DFT results

## K2AgSbS4 in Pnn2
r²SCAN+rVV10 results
calculated min. direct gap: 1.51 eV
calculated band gap with SOC: 1.51 eV

## β-AgBiSe2
hybrid DFT (HSE06) results
calculated min. direct gap: 1.39 eV
calculated band gap with SOC: 0.39 eV
calculated direct gap E_g,dir with spin-orbit coupling included: 0.96 eV
measured: AgBiSe2 (P-3m1): band gap = 0.6 eV (at an unstated temperature)

## Ra2NpS4 in Pbam, no. 55
hybrid DFT (HSE06) results
calculated min. direct gap: 2.45 eV

## Nd2(XeF2)5(AsF6)6 in C2/m, no. 12
hybrid DFT (HSE06) results
remark: 4f levels left out
calculated min. direct gap: 4.83 eV
calculated band gap with SOC: 4.69 eV
calculated direct gap E_g,dir with spin-orbit coupling included: 4.69 eV

## YbMg2Sb2 in P-3m1, no. 164
hybrid DFT (HSE06) results
calculated min. direct gap: 1.78 eV
calculated band gap with SOC: 0.65 eV
calculated direct gap E_g,dir with spin-orbit coupling included: 1.19 eV

## TlHgRu2O8 in C2/m, no. 12
hybrid DFT (HSE06) results
calculated min. direct gap: 0.54 eV

## K3Sc2NpTe6 in C2/m
hybrid DFT (HSE06) results
calculated min. direct gap: 1.60 eV

## thortveitite-type Co2As2O7
DFT (r2SCAN) results
calculated min. direct gap: 1.75 eV

## NaY3SiS7 in P63, no. 173
hybrid DFT (HSE06) results
calculated min. direct gap: 3.34 eV
calculated band gap with SOC: 3.13 eV

## La2O2(O2) in C2/m, no. 12
hybrid DFT (HSE06) results
calculated min. direct gap: 5.44 eV
calculated band gap with SOC: 5.28 eV

## MgScInS4 in Imma, no. 74
hybrid DFT (HSE06) results
calculated min. direct gap: 1.70 eV
calculated band gap with SOC: 1.67 eV

## CuAl(SO4)2Cl·14H2O in P-1, no. 2
hybrid DFT (HSE06) results
calculated min. direct gap: 4.93 eV